First-principles data

crystal & symmetry & case & expt. & functional & remark & result \\
\hline
SrB2S4 & No. 14 & B on the S site, site 4e at 0.47 0.2 0.06 & - & r2SCAN with HSE06 band edges & further charges may be stable & transition level above valence band (+3/+2) 0.12 eV; transition level below conduction band (+3/+2) 3.71 eV; transition level above valence band (+2/+1) 0.39 eV; transition level below conduction band (+2/+1) 3.43 eV; transition level above valence band (+1/-1) 2.25 eV; transition level below conduction band (+1/-1) 1.58 eV \\
URu2Si2 & No. 139 & - & volume 17.16 Å³/atom (diffraction) & PBEsol & not the ground state & volume 15.9 Å³/atom \\
LaAuAl & No. 44 & - & - & r2SCAN & - & elastic constant (C44) 35.1 GPa; elastic constant (C55) 46.0 GPa; elastic constant (C66) 27.4 GPa \\
Hf3ZrN2Te2 & P3m1 & - & - & MS-B86bl & - & density of states within about 0.2 eV of the Fermi level 0.429 states/eV per atom \\
L10 VPt & - & - & volume 14.08 Å³/atom (diffraction) & r2SCAN & - & volume 14.0 Å³/atom \\
Ge(Se1−xOx)2 (x = 0.0625) & No. 122 & random alloy & - & HSE06 & The cell didn't keep the structure that is given, since its atoms moved up to 0.9 Å from their sites, so its values are those of a distorted form & calculated band gap 2.43 eV \\
Ca3Ni2Ga9 & No. 71 & - & - & r2SCAN & - & plasma frequency 3.64 eV; rms Fermi velocity 5.10 ×10⁵ m/s; resistivity times mean free path 20.4 ×10⁻¹⁶ Ω m²; lowest plasma frequency 3.24 eV; highest plasma frequency 4.14 eV; resistivity times mean free path along best axis 16.7 ×10⁻¹⁶ Ω m² \\
F-43m CdSe(100) on P63/mmc MoTe2(0001), fit 2 & - & - & - & r2SCAN+rVV10 with HSE06 band edges & - & valence offset (film less substrate) -0.180 eV; conduction offset (film less substrate) 0.00172 eV \\
amorphous Si-Hf-Al-O (cation ratio Si:Hf:Al = 39:36:25) & - & - & - & r2SCAN+rVV10 & a learned potential made the glass; this method failed its lab check; its conductivities tend to be low & Allen-Feldman thermal conductivity (100 K) 0.329 W/(m K); Allen-Feldman thermal conductivity (150 K) 0.459 W/(m K); Allen-Feldman thermal conductivity (200 K) 0.554 W/(m K); Allen-Feldman thermal conductivity (250 K) 0.626 W/(m K); Allen-Feldman thermal conductivity (400 K) 0.753 W/(m K); Allen-Feldman thermal conductivity (500 K) 0.798 W/(m K) \\
SrAg4Sb2(0001) & No. 166 & top layer Ag, then Ag and Sb & - & r2SCAN & - & surface energy 0.61 J/m2 \\
alpha-beryllium oxide & - & O-site F & - & HSE06 & - & net spin moment (charge +1) 0 μB; net spin moment (charge -1) 0 μB \\
Ti6NbZn5 & No. 65 & - & - & r2SCAN & - & states at the Fermi level 0.71 per eV per atom \\
ScCu4Cd & No. 216 & -1.2% biaxial strain in the (110) plane & - & PET-MAD-S 1.6 (machine-learned potential) & - & lowest optical phonon at the zone centre (negative if imaginary) 117.4 cm⁻¹ \\
MgIn2SnO6 & R3 & - & - & HSE06 & - & calculated least direct gap 3.51 eV; calculated band gap with spin-orbit coupling 3.45 eV; calculated least direct gap with spin-orbit coupling 3.51 eV \\
Y2ScHfAs4 & No. 10 & - & - & r2SCAN & - & quadrupole coupling size (Hf) 205 MHz; highest NQR line (Hf) 42.7 MHz \\
Pb6SiO8 & No. 216 & - & - & PBEsol & without LO-TO splitting & highest zone-center phonon frequency 813 cm-1 \\